Calculated properties

r²SCAN shifted to the HSE06 gap predicts that SrCdZnO3 (P21/m) has a computed onset above band gap of 0.34 eV, an onset of direct absorption at 10 per μm of 3.71 eV, a direct absorption at 589 nm of 0.00 per μm and an efficiency of an ideal solar cell 0.5 μm thick by direct absorption of 4.3 %.
HSE gives CaCu2Sn2Te4 (I-4m2) a computed band gap of 0.22 eV.
r²SCAN gives RuSbAs (Pmn21) (remark: signs depend on the cell's orientation) a piezoelectric stress coefficient (e15) of 0.04 C/m², a piezoelectric stress coefficient (e24) of 0.06 C/m², a piezoelectric stress coefficient (e31) of -0.08 C/m², a piezoelectric stress coefficient (e32) of -0.09 C/m² and a piezoelectric stress coefficient (e33) of 0.12 C/m².
r²SCAN+U predicts that Ni2P5O15 (P2/c) has a volume of 12.0 Å³/atom.
DD-RSH-CAM gives Sn_S in BaSnS3 (Pnma) (site 4c at 0.47 0.25 0.1) (remark: further charges may be stable) a transition level above valence band (-1/-2) of 1.83 eV and a transition level below conduction band (-1/-2) of 0.20 eV.
r²SCAN predicts that Y3AgO6 (P-1) (at 300 K) has a lattice thermal conductivity within one 100 nm grain (a) of 5.4 W/(m K), a lattice thermal conductivity within one 100 nm grain (b) of 5.8 W/(m K) and a lattice thermal conductivity within one 100 nm grain (c) of 4.7 W/(m K).
r²SCAN predicts that ScFe2 (111) (Fd-3m) (Fe termination above Sc and, on the other side, Sc termination above 3 Fe) has a mean surface energy of 2.14 J/m² and a mean tensile surface stress averaged over directions of 1.8 N/m.
r²SCAN predicts that La2ScPd3Ge4 (P-4m2) has a wavelength (dip in reflectance) of 560 nm and a reflectance (dip in reflectance) of 46 %.
r²SCAN predicts that SrCaAu2As2 (P-3m1) has a colour CIELAB (L*) of 73, a colour CIELAB (a*) of -2, a colour CIELAB (b*) of 0.00 and a colour CIELAB (C*) of 2.
r²SCAN+rVV10 gives I-43d Bi4Si3O12(100) on I41/a CaMoO4(001) a shortest distance across of 2.18 Å.
r²SCAN+rVV10 gives P4Se5 (P21) a density of 3.58 g/cm³, an energy above competing phases of 47 meV/atom and a cohesive energy of 3.10 eV/atom.
r²SCAN with spin–orbit coupling gives negative charge carriers (e⁻) in high tridymite (SiO2) a Seebeck coefficient at 900 K (doping 1e+18 per cm³) of -573 μV/K, a Seebeck coefficient at 900 K (doping 1e+19 per cm³) of -376 μV/K and a Seebeck coefficient at 900 K (doping 1e+20 per cm³) of -187 μV/K.
r²SCAN gives B3 BeTe a bulk modulus of 59 GPa. When it is measured, the bulk modulus is 66.8 GPa (zinc blende (B3), powder, 300 K).
r²SCAN+rVV10 predicts that amorphous Si93Al7 oxynitride with 35% N (remark: a learned potential made the glass) has a harmonic heat capacity (500 K) of 0.968 J/(g K) and a harmonic heat capacity (600 K) of 1.04 J/(g K).
HSE predicts that Pb5(PO4)3Cl (P63/m) has a lattice constant a of 10.118 Å and a lattice constant c of 7.337 Å. Experiment gives it a = 9.95, c = 7.32 Å (pyromorphite).
r²SCAN+U+rVV10 gives CoInF7 (P4/nmm) a density of 4.62 g/cm³ and an energy above competing phases of 120 meV/atom.
HSE06 with spin–orbit coupling predicts that negative charge carriers (e⁻) in Ba2SrSnS4 (Imma) has a highest power factor over relaxation time (with a coefficient of at least 100 microvolt per K, 300 K) of 4.0 ×10¹⁰ W/(m K² s).
r²SCAN gives Cs2MgF4 (I4/mmm) a net magnetic moment of 0.00 μB/atom.
r²SCAN gives NaBi5Ta4O18 (Cm) a mean Bader basin volume (Na) of 8.0 Å³, a mean Bader basin volume (Bi) of 18.4 Å³, a mean Bader basin volume (Ta) of 9.1 Å³ and a mean Bader basin volume (O) of 13.4 Å³.
r²SCAN predicts that cubic Laves phase PuRh2 (110) (half a layer of Rh termination above PuRh, Rh, PuRh, Rh, PuRh, Rh and PuRh) has a surface energy of 1.73 J/m2.
r²SCAN+U predicts that Sr4CuZnW2O12 (P4/m) has a sizes of spin moments (with spin-orbit coupling, Cu) of 0.75 μB.
r²SCAN gives Y2Pd2Bi (P4/mbm) a computed band gap with spin-orbit coupling of 0.00 eV.
HSE predicts that TbCu3Te3 (Pnnm) (remark: 4f levels left out) has a computed least direct gap of 0.91 eV.
HSE gives BaCaMgP2 (Cmc21) an electronic permittivity of 7.23, a refractive index of 2.69, a birefringence of 0.030, a reflectance below the gap of 0.210 and an electronic polarisability of 21.1 Å³ per formula unit.